DFT results

According to r2SCAN, BaRu2O4 (space group Pmmn) has a volume of 13.7 Å3/atom. According to HSEsol, Hf3Mn3Ru4Ir2 (space group P4/mmm) has a volume of 15.1 Å3/atom. At the r²SCAN+rVV10 level, Cs3OCl (space group Pnma, No. 62) shows a volume of 33.2 Å3/atom. Experimentally, Cs3OCl (Pnma) has a volume of 34.30 Å³/atom (diffraction). According to HSE06, rock-salt PbTe (space group Fm-3m) has a volume of 34.6 Å3/atom. As measured, it has a volume of 33.60 Å³/atom (diffraction). At the r2SCAN level, Hf6FeRh5 (space group Cmmm) shows a volume of 17.0 Å3/atom. At the r2SCAN level, MoW4V5 (space group P4/mmm, No. 123) shows a volume of 14.4 Å3/atom. At the r2SCAN level, Zr3SiO8 (space group I-42m, No. 121) shows a volume of 10.7 Å3/atom. According to AM05, K2CuGa3Se6 (space group C2/c) has a volume of 26.4 Å3/atom. Experimentally, K2CuGa3Se6 (C2/c) has a volume of 26.18 Å³/atom (293 K, diffraction). According to r2SCAN, Bi2Cr2Ra (space group I4/mmm, No. 139) (at 0.5 GPa) has a volume of 29.9 Å3/atom. At the PBEsol level, PuSi (space group Fm-3m, No. 225) (remark: not the ground state) shows a volume of 23.1 Å3/atom. As measured, PuSi (Pnma) has a volume of 21.85 Å³/atom (diffraction). At the r2SCAN level, LaAlTe2 (space group Pm) (-2.4% uniaxial strain along [001]) shows a volume of 29.4 Å3/atom. At the r²SCAN+rVV10 level, NOPF6 (space group Pc, No. 7) shows a volume of 11.5 Å3/atom.